DFT results

Calculations on Sr2HfS4 (space group I4/mmm) with PBEsol yield a lowest ω_opt(Γ) (< 0 if imaginary) of -67.08 cm-1, an onset energy of strong light absorption (abs. coeff. 10/μm) of 2.051 eV, a R(589 nm) of 29.28 %, a n at 589 nm of 3.276, a k (589 nm) of 0.495 and a n at 193 nm of 2.148.

Calculations on Rb2PbCd2S4 (space group C2/m, No. 12) with PBEsol yield a lowest ω_opt(Γ) (< 0 if imaginary) of 36.89 cm-1, a mean electronic dielectric constant ε∞ of 5.650 and a directionally averaged long-wavelength refractive index of 2.377.

Calculations on ordered YHf0.5Ti0.5Zn6 (space group P-6m2, No. 187) with MACE-MPA-0 (machine-learned potential) yield a lowest ω_opt(Γ) (< 0 if imaginary) of 43.38 cm-1.

With rVV10, we obtain for VNICl3 (space group P-1, No. 2) a lowest ω_opt(Γ) (< 0 if imaginary) of 46.00 cm-1.

With PET-OMAD-S+D3(BJ) (machine-learned potential), we obtain for TlSiS3 (space group P-31m, No. 162) (under biaxial strain of +1.5% in the (0001) plane) a lowest ω_opt(Γ) (< 0 if imaginary) of 28.73 cm-1.

Calculations on BaNi2Si2 (space group C2/m, No. 12) with MACE-MPA-0 (machine-learned potential) yield a lowest ω_opt(Γ) (< 0 if imaginary) of 55.50 cm-1.

With PBEsol, we obtain for MgHg2Zn3Se6 (space group P3m1, No. 156) a lowest ω_opt(Γ) (< 0 if imaginary) of 17.94 cm-1, a directionally averaged lattice thermal conductivity κL at 300 K of 1.811 W/m-K, a κ_lat ⊥ c at 300 K of 2.281 W/m-K and an average lattice thermal conductivity of the isotopically pure crystal at 300 K of 1.847 W/m-K.

Calculations on RbGeCl3 (space group Amm2) with PET-MAD-S 1.6 (machine-learned potential) yield a lowest ω_opt(Γ) (< 0 if imaginary) of -136.1 cm-1.

With HISS, we obtain for CaThF6 (space group Fm-3m, No. 225) a lowest ω_opt(Γ) (< 0 if imaginary) of 33.42 cm-1.

With HSE03, we obtain for Co2NiAl (space group P4/mmm) (-3% uniaxial strain along [110], other dimensions held) a lowest ω_opt(Γ) (< 0 if imaginary) of 175.6 cm-1.

With r²SCAN, we obtain for Sr3Ag2Mg2P4 (space group P-3m1, No. 164) (under biaxial strain of -2% in the (10-10) plane) a lowest ω_opt(Γ) (< 0 if imaginary) of 58.96 cm-1.

Calculations on Mo2STe3 (space group P-3m1) (-2% biaxial strain in the (0001) plane) with BEEF-vdW yield a lowest ω_opt(Γ) (< 0 if imaginary) of 13.75 cm-1.

With PBEsol, we obtain for wurtzite BP (space group P63mc) (-3.6% uniaxial strain along [0001]) a lowest ω_opt(Γ) (< 0 if imaginary) of 195.3 cm-1, a mean electronic dielectric constant ε∞ of 9.262, a directionally averaged long-wavelength refractive index of 3.043 and a birefringence Δn (ne − no) of 0.028. In experiments on unstrained BP (F-43m), the refractive index is 3.34 (at 458 nm, 298 K, Brewster angle). In experiments on unstrained BP (zinc-blende, F-43m), the electronic permittivity is 8.2.

With HSE12, we obtain for VGa (space group Cmcm, No. 63) a lowest ω_opt(Γ) (< 0 if imaginary) of -100.5 cm-1.

With HSE06+D3(BJ), we obtain for ordered Ta0.5Nb1.5Se (space group P4mm, No. 99) (under biaxial strain of -3% in the (001) plane) a lowest ω_opt(Γ) (< 0 if imaginary) of 80.21 cm-1.

With PBEsol, we obtain for SnPbGe4S2Te4 (space group Cm, No. 8) (under biaxial strain of +3% in the (001) plane) a lowest ω_opt(Γ) (< 0 if imaginary) of 38.40 cm-1.

With r²SCAN, we obtain for ordered In0.5Ga0.5P0.25As0.75 (space group R3m, No. 160) (under biaxial strain of +3% in the (10-10) plane) a lowest ω_opt(Γ) (< 0 if imaginary) of 40.55 cm-1.

Calculations on Sr2CoZnO2Se2 (space group P3m1, No. 156) with HISS (remark: not the ground state) yield a lowest ω_opt(Γ) (< 0 if imaginary) of 55.44 cm-1.

Calculations on Ga7P3As4 (space group R3m) with r²SCAN yield a lowest ω_opt(Γ) (< 0 if imaginary) of 39.71 cm-1, a directionally averaged lattice thermal conductivity κL at 300 K of 31.65 W/m-K, a κ_lat ⊥ c at 300 K of 36.04 W/m-K, a κph ∥ c at 300 K of 22.86 W/m-K and an average lattice thermal conductivity of the isotopically pure crystal at 300 K of 32.52 W/m-K.

Calculations on chalcopyrite-type zinc tin phosphide (-0.8% uniaxial strain parallel to [001]) with PBEsol yield a lowest ω_opt(Γ) (< 0 if imaginary) of 79.26 cm-1.

With SevenNet-l3i5 (machine-learned potential), we obtain for Ge2Si (space group I4/mcm, No. 140) a lowest ω_opt(Γ) (< 0 if imaginary) of -104.3 cm-1.

With PET-OMAD-S (machine-learned potential), we obtain for Cs2AlCl5 (space group I4mm) a lowest ω_opt(Γ) (< 0 if imaginary) of 38.21 cm-1.

Calculations on ordered Mg0.4Hg0.2Zn0.4Se (space group R3m, No. 160) with PET-OMat-S (machine-learned potential) yield a lowest ω_opt(Γ) (< 0 if imaginary) of 22.53 cm-1.

Calculations on Sc2SiO5 (space group I41/amd) with r²SCAN yield a lowest ω_opt(Γ) (< 0 if imaginary) of 113.2 cm-1, a directionally averaged lattice thermal conductivity κL at 300 K of 10.32 W/m-K, a κ_lat ⊥ c at 300 K of 12.55 W/m-K, a κph ∥ c at 300 K of 5.865 W/m-K and an average lattice thermal conductivity of the isotopically pure crystal at 300 K of 10.33 W/m-K. As measured, Sc2SiO5 (C2/c) has a thermal conductivity of 2.41 W/(m K) (polycrystal, 295 K, hot disk). As measured, Sc2SiO5 (monoclinic C2/c) has a thermal conductivity of 7.5 W/(m K) (single crystal, 303 K, undoped).

With PBEsol, we obtain for Na2RbRhCl6 (space group R3, No. 146) a lowest ω_opt(Γ) (< 0 if imaginary) of 56.99 cm-1.

With r²SCAN, we obtain for AlSnO3 (space group P-31m, No. 162) a lowest ω_opt(Γ) (< 0 if imaginary) of 144.2 cm-1, a directionally averaged lattice thermal conductivity κL at 300 K of 22.32 W/m-K, a κ_lat ⊥ c at 300 K of 25.26 W/m-K, a κph ∥ c at 300 K of 16.44 W/m-K and an average lattice thermal conductivity of the isotopically pure crystal at 300 K of 22.81 W/m-K.

Calculations on Pt5Ga (space group Cmmm) with HSE12s yield a lowest ω_opt(Γ) (< 0 if imaginary) of 87.08 cm-1.

With MACE-MPA-0+D3(BJ) (machine-learned potential), we obtain for Hg3As2I2 (space group C2/m, No. 12) (under an applied pressure of 2 GPa) a lowest ω_opt(Γ) (< 0 if imaginary) of 29.38 cm-1.

With HSE06+D3(BJ), we obtain for C18H8N4O2 (space group P21/c) (at 1 GPa) a lowest ω_opt(Γ) (< 0 if imaginary) of 31.16 cm-1.

Calculations on YGaAl2N4 (space group Pmm2, No. 25) with GAM yield a lowest ω_opt(Γ) (< 0 if imaginary) of 130.5 cm-1, a mean electronic dielectric constant ε∞ of 5.677 and a directionally averaged long-wavelength refractive index of 2.383.

With PBEsol, we obtain for ordered Hg0.5Zn0.5Se (space group P63mc, No. 186) a lowest ω_opt(Γ) (< 0 if imaginary) of 22.52 cm-1, a directionally averaged lattice thermal conductivity κL at 300 K of 1.708 W/m-K, a κ_lat ⊥ c at 300 K of 1.949 W/m-K and an average lattice thermal conductivity of the isotopically pure crystal at 300 K of 1.725 W/m-K.

Calculations on bismuth oxide fluoride (BiOF) (space group P3m1, No. 156) with r²SCAN+D3(BJ) (remark: doubtful) yield a lowest ω_opt(Γ) (< 0 if imaginary) of 95.20 cm-1.